Calculated properties

Q: What does r²SCAN+rVV10 give for tetragonal Ba2 O1 Se1 in I-42d, tetragonal?
A: The electrons per atom (filled shells, Ba 5p) is 5.9, the band centre from the valence band top (filled shells, Ba 5p) is -11.59 eV, the electrons per atom (filled shells, O 2p) is 5.4, the band centre from the valence band top (filled shells, O 2p) is -1.41 eV, the electrons per atom (filled shells, Se 4p) is 5.4 and the band centre from the valence band top (filled shells, Se 4p) is -0.63 eV.

Task: estimate the r²SCAN+rVV10 result for monoclinic C₄H₉FeN₂O₂S in C2/m, monoclinic.
Answer: magnetic moment 0.00 μB per atom

Q: What does r²SCAN with HSE06 band edges give for an Au-for-Zn substitution in wurtzite ZnO in P6₃mc, hexagonal?
A: The zero phonon line (hole capture at charge -1) is 1.64 eV, the relaxation energy (hole capture at charge -1) is 0.47 eV, the mean phonon energy (hole capture at charge -1) is 45 meV, the classical barrier to nonradiative capture (hole capture at charge -1) is 0.75 eV, the emission peak if radiative (hole capture at charge -1) is 1.18 eV and the emission width at 300 K (hole capture at charge -1) is 0.41 eV.

Q: What does r²SCAN+rVV10 give for the cubic LaRh₂(100)/tetragonal Pd₄S(100) interface?
A: The work of separation is 3.57 J/m², the shortest distance across is 2.67 Å and the contact potential is -2.39 eV.

Q: What does r²SCAN+U give for rhombohedral Cr3 Fe1 O8 Zn2 in R-3m, rhombohedral (for T = 600 K)?
A: The frequency below which heat is carried (50%) is 72 cm-1 and the frequency below which heat is carried (90%) is 217 cm-1.

Q: What does r2SCAN give for tetragonal Mg1 Pd2 Sb2 Zr1 in I-42d, tetragonal?
A: The field gradient Vzz (Mg) is 0.054 ×10²¹ V/m², the field gradient's asymmetry (Mg) is 0.00, the quadrupole coupling size (Mg) is 0.260 MHz, the highest NQR line (Mg) is 0.078 MHz, the field gradient Vzz (Zr) is -0.105 ×10²¹ V/m² and the field gradient's asymmetry (Zr) is 0.00.

Q: What does r2SCAN give for orthorhombic Pt1 Sr1 Zn2 in Cmcm, orthorhombic?
A: The quadrupole coupling size (Zn) is 16.8 MHz and the highest NQR line (Zn) is 4.91 MHz.

Q: What does r²SCAN+U give for monoclinic Mn1 Np1 O6 Pa1 in P2₁/c, monoclinic?
A: The mean Bader charge (Mn) is 1.55 e, the mean Bader charge (Pa) is 2.99 e, the mean Bader charge (Np) is 2.74 e and the mean Bader charge (O) is -1.21 e.

Q: What does r²SCAN+rVV10 give for rhombohedral Ba1 C2 F2 O6 Pb2 in R-3m, rhombohedral?
A: The electron mass (in the ab plane) is 1.0 m_e and the electron mass (along c) is 2.8 m_e.

Q: What does r²SCAN + SOC give for holes in cubic Pb1 S2 in Pa-3, cubic (remark: The undoped crystal's own electrons and holes change the coefficient by 10 μV/K or more up to 10¹⁹ per cm³ at 900 K, and the second set's often at heavier doping and lower temperature too. Those values hang on the gap, and on giving electrons and holes the same relaxation time. r2SCAN usually makes a gap too narrow. HSE06 gives these bands a gap of 1.00 eV)?
A: The highest power factor over relaxation time (300 K) is 6.0 ×10¹⁰ W/(m K² s), the highest power factor over relaxation time (600 K) is 17 ×10¹⁰ W/(m K² s) and the highest power factor over relaxation time (900 K) is 31 ×10¹⁰ W/(m K² s).

Q: What does r2SCAN give for cubic O1 Y4 in Pm-3m, cubic?
A: The interband ε2 (3 eV) is 8.5 and the interband ε2 (5 eV) is 3.7.

Q: What does r2SCAN give for Sr2Sc2O5 in P4/mmm?
A: The nearest neighbours (Sc–O) is 1.95 Å and the nearest neighbours (Sr–O) is 2.61 Å.

Task: estimate the r²SCAN+rVV10 result for monoclinic Pd1 Te1 Tl1 in C2/m, monoclinic.
Answer: states at the Fermi level 0.27 per eV per atom

Task: estimate the r2SCAN result for Pd6GaBi in P4/mmm.
Answer: field gradient Vzz (Ga) -0.40 ×10²¹ V/m², field gradient's asymmetry (Ga) 0.00, quadrupole coupling size (Ga) 1.67 MHz, highest NQR line (Ga) 0.833 MHz, field gradient Vzz (Bi) 6.18 ×10²¹ V/m² and field gradient's asymmetry (Bi) 0.00

Q: What does r2SCAN give for perovskite KTaO₃?
A: The calculated smallest direct gap is 3.239 eV.
In the lab, KTaO3 (Pm-3m) shows a smallest direct gap of 4.35 eV (single crystal, spectroscopic ellipsometry).

Task: estimate the HSE06 + SOC result for the InAlP (In fraction 0.875)/InAlAs (In fraction 0.3125) heterojunction on a (001) In₀.₃₁₂₅Al₀.₆₈₇₅As substrate.
Answer: electron barrier from the first layer into the second 0.357 eV, hole barrier from the first layer into the second -0.153 eV, calculated first layer's gap 1.678 eV and calculated second layer's gap 1.883 eV